Calculated properties

Calculations on Pd2SbTe3 (space group P-3m1) with r2SCAN yield a volume of 24.6 Å³/atom.
Calculations on delta-Sb<sub>2</sub>Te with vdW-DF3-opt2 yield a volume of 31.9 Å³/atom.
Calculations on Na<sub>2</sub>PdO<sub>2</sub> (space group R-3m, no. 166) with PBEsol yield a volume of 15.9 Å³/atom.
With PET-OMat-S (machine-learned potential), we obtain for Ta2Cd (space group I4/mmm) a volume of 19.1 Å³/atom.
Calculations on CuMoO<sub>2</sub> (space group R-3m, no. 166) with r2SCAN yield a volume of 10.7 Å³/atom.
Calculations on TiVWMo (space group F-43m, no. 216) with r2SCAN yield a volume of 15.4 Å³/atom.
With r²SCAN+rVV10, we obtain for Ca2CoSi (space group R3m) a volume of 25.6 Å³/atom.
Calculations on SrIrZn<sub>2</sub>Ga (space group P4/mmm, no. 123) with r2SCAN yield a volume of 22.2 Å³/atom.
Calculations on Y<sub>2</sub>Au<sub>3</sub>Zn (space group R-3m, no. 166) with r2SCAN yield a volume of 20.3 Å³/atom.
Calculations on Sb<sub>3</sub>Se<sub>4</sub> (space group C2/m, no. 12) with vdW-DF-cx yield a volume of 26.9 Å³/atom.
With r2SCAN, we obtain for tetradymite-type Bi<sub>2</sub>Te<sub>2</sub>Se a volume of 34.5 Å³/atom.
With r²SCAN+D3(BJ), we obtain for Ni3GeTe2 (space group P63/mmc) a volume of 17.9 Å³/atom.
With r2SCAN, we obtain for Mg<sub>2</sub>Pt<sub>4</sub>In<sub>3</sub> (space group Cmce, no. 64) a volume of 19.2 Å³/atom.
With MACE-MPA-0 (machine-learned potential), we obtain for ZrB<sub>12</sub> (space group Fm-3m, no. 225) a volume of 7.8 Å³/atom. In the lab, it shows a volume of 7.82 Å³/atom (293 K, diffraction).
Calculations on BaCuGeO (space group P4/nmm, no. 129) with r²SCAN+rVV10 yield a volume of 21.6 Å³/atom.
With r2SCAN, we obtain for PbTi<sub>2</sub>SnO<sub>6</sub> (space group Fm-3m, no. 225) (at 2 GPa) a volume of 12.0 Å³/atom.